Calculated properties

tetragonal ZnNi₁₄V [P4/mmm, no. 123]
functional: r2SCAN
mean atomic volume: 10.7 Å³ per atom

ZrFe2Al5 [Cmme]
functional: r2SCAN
mean atomic volume: 14.9 Å³ per atom

orthorhombic Cd₃SeS₂ [Cmc2₁, no. 36]
functional: r2SCAN
mean atomic volume: 26.5 Å³ per atom

hexagonal CuSn₆Te₂ [P-62m, no. 189]
functional: HSE06
mean atomic volume: 27.2 Å³ per atom

tetragonal Bi₂Ni₂Nd [P4/nmm, no. 129]
functional: r2SCAN
mean atomic volume: 21.6 Å³ per atom

trigonal Y₂TeO₆ [P321, no. 150]
functional: r2SCAN
mean atomic volume: 13.7 Å³ per atom
experiment: Y2TeO6 (P212121): volume 13.08 Å³/atom (293 K, diffraction)

monoclinic GaHg₃Sr₂Ba₂ [Pm, no. 6], periodic 2/2 multilayer
functional: r2SCAN+D3(BJ)-ATM
mean atomic volume: 33.8 Å³ per atom

Ba3Bi2RuO9 [P-3c1]
functional: r2SCAN
mean atomic volume: 15.7 Å³ per atom

tetragonal ZrRu₂Ge [P4/mmm, no. 123]
functional: PBEsol
mean atomic volume: 15.0 Å³ per atom

monoclinic ordered Cs₀.₅Na₀.₅IO₃ [Pm, no. 6]
functional: r2SCAN
mean atomic volume: 19.4 Å³ per atom

rhombohedral Cu₃FeCmTi₃O₁₂ [R-3, no. 148]
functional: r2SCAN+U
mean atomic volume: 10.3 Å³ per atom

orthorhombic Be₄SO₃ [Amm2, no. 38], +1% isotropic strain within the (001) plane
functional: r2SCAN+D3(BJ)
mean atomic volume: 8.9 Å³ per atom